First-principles data

IrLuSi3 in I4mm by OFR2 → volume 17 A^3/atom
Tl2In2Se3 in P-62m by HSE06+D3 → volume 30 A^3/atom
RTP (RbTiO5P) by B3LYP → volume 14 A^3/atom [experiment: volume = 14.00 Å³/atom (diffraction)]
Pt0.746Al0.254 in Fm-3m, random substitutional alloy by DFT-r2SCAN → volume 15 A^3/atom
Sn9Mg2O13 in C2/m by DFT-r2SCAN → volume 15 A^3/atom
BaNiS3 in P63/mmc by DFT-r2SCAN → volume 22 A^3/atom
MnIn4 in Im-3m by DFT-HSE06 → volume 26 A^3/atom
GaNb4B in Cmcm by DFT-r2SCAN → volume 15 A^3/atom
HoCrB4 in Pbam by DFT-r2SCAN → volume 10 A^3/atom
TiInSb in P4/nmm by DFT (LDA) → volume 21 A^3/atom
Cu9Mn3Pr2As7 in P-6 by DFT-r2SCAN → volume 16 A^3/atom [experiment: volume = 16.13 Å³/atom (173 K, diffraction)]
SiC in Imm2 by PET-MAD-S 1.6 (machine-learned potential) → volume 11 A^3/atom [experiment: SiC (24-layer polytype, R3m): volume = 10.37 Å³/atom (diffraction)]